{"compound": "Ca2Rh2Zn", "space_group": "Immm", "method": "r2SCAN", "theoretical electronic band gap [eV]": 0.00}
{"compound": "HfSnPb", "space_group": "C2/m, #12", "system": "(2,2) superlattice", "method": "rMS-RPBEl", "theoretical electronic band gap [eV]": 0.00}
{"compound": "TmScO2Te", "space_group": "P21/m, #11", "method": "r2SCAN", "remark": "4f levels left out", "theoretical electronic band gap [eV]": 1.70}
{"compound": "CdFe2PaO6", "space_group": "P1", "method": "r²SCAN+U", "theoretical electronic band gap [eV]": 1.35}
{"compound": "LiBa4W2N7", "space_group": "P2/c", "method": "r2SCAN", "theoretical electronic band gap [eV]": 2.38}
{"compound": "Ga27As26N", "space_group": "F-43m", "method": "r2SCAN", "theoretical electronic band gap [eV]": 0.17}
{"compound": "Ba8Bi8AtCl39", "space_group": "P2, #3", "method": "HSEsol", "theoretical electronic band gap [eV]": 2.90}
{"compound": "ZnNiTe", "space_group": "R3m", "method": "HSE06", "theoretical electronic band gap [eV]": 0.00}
{"compound": "Zr2Pd2AlSb", "space_group": "I-42d", "method": "r2SCAN", "theoretical electronic band gap [eV]": 0.69}
{"compound": "HfZr2Se6", "space_group": "P-3m1, #164", "method": "rev-vdW-DF2", "theoretical electronic band gap [eV]": 0.21}
{"compound": "Y3Ir3Ga", "space_group": "Cmcm, #63", "method": "r2SCAN", "theoretical electronic band gap [eV]": 0.00}
{"compound": "Rh5Zn", "space_group": "P4/mmm, #123", "system": "biaxially strained by +0.8% in the (001) plane", "method": "r2SCAN", "theoretical electronic band gap [eV]": 0.00}
{"compound": "TiRu2Si", "space_group": "Fm-3m", "system": "+1% uniaxial strain along [110], other dimensions held", "method": "LDA", "theoretical electronic band gap [eV]": 0.00, "lab value": "unstrained TiRu2Si (Fm-3m): band gap = 0.24 eV (polycrystal)"}
{"compound": "CeNCl", "space_group": "P4/nmm", "method": "HSE06", "theoretical electronic band gap [eV]": 2.47}
{"compound": "C3H4LiN7O", "space_group": "P-1, #2", "method": "GW (G₀W₀@r²SCAN)", "theoretical electronic band gap [eV]": 6.67}
{"compound": "hcp ruthenium metal", "system": "uniaxially strained by +1% along [1-100]", "method": "PBEsol", "theoretical electronic band gap [eV]": 0.00, "lab value": "unstrained Ru (hexagonal, P63/mmc): band gap = 0 eV (a metal, no gap)"}
{"compound": "Hf2NbMo3", "space_group": "R-3m, #166", "system": "+2% (0001) biaxial strain, out-of-plane dimension fixed", "method": "r²SCAN+SOC", "theoretical electronic band gap [eV]": 0.00}
{"compound": "barium triselenide (BaSe3)", "space_group": "P-421m, #113", "method": "HSE06", "theoretical electronic band gap [eV]": 1.90, "lab value": "band gap = 1.6 eV (powder, optical absorption edge)"}
{"compound": "Sr(VO)2(AsO4)2", "space_group": "P212121, #19", "method": "HSE06", "theoretical electronic band gap [eV]": 2.94}
{"compound": "Li3Pt2P", "space_group": "I41/amd, #141", "method": "HSE06", "theoretical electronic band gap [eV]": 0.00}
{"compound": "KPu3Cl8", "space_group": "Pm-3m, #221", "method": "r²SCAN+rVV10", "theoretical electronic band gap [eV]": 0.00}
{"compound": "La4Co3GeC3", "space_group": "Pm-3n, #223", "method": "r2SCAN", "theoretical electronic band gap [eV]": 0.00}
{"compound": "LiAuSi2", "space_group": "P-6m2, #187", "method": "HSE06", "theoretical electronic band gap [eV]": 0.29}
{"compound": "Mg3CrH7", "space_group": "Cmcm, #63", "method": "HSE06", "theoretical electronic band gap [eV]": 0.80}
{"compound": "Eu3O4Br", "space_group": "Cmcm", "method": "HSE06", "theoretical electronic band gap [eV]": 3.00}
{"compound": "Ra2ZnSeO6", "space_group": "Fm-3m, #225", "system": "in the unit cell of Ra2ZnTeO6", "method": "revTPSS", "theoretical electronic band gap [eV]": 0.00}
{"compound": "skippenite (Bi2Se2Te)", "space_group": "R-3m", "system": "at 3 GPa", "method": "HSE06+D3(BJ)", "theoretical electronic band gap [eV]": 0.94, "lab value": "Bi2Se2Te (alloy, R-3m) at ambient pressure: band gap = 0.25 eV (ARPES at 10-80 K)"}
{"compound": "Ag3CuCl4", "space_group": "I-42m, #121", "method": "r2SCAN", "theoretical electronic band gap [eV]": 0.75}
{"compound": "CsCdP3O9", "space_group": "Pnma", "method": "HSE06", "theoretical electronic band gap [eV]": 6.42}
{"compound": "CsRbPtSe2", "space_group": "Imm2, #44", "method": "HSE06", "theoretical electronic band gap [eV]": 2.02}
{"compound": "Sr2CdCl6", "space_group": "P21/c, #14", "method": "HSE06", "theoretical electronic band gap [eV]": 5.74}
{"compound": "ferric oxychloride (FeOCl)", "system": "isolated sheet", "method": "HSEsol", "remark": "not the ground state", "theoretical electronic band gap [eV]": 2.54}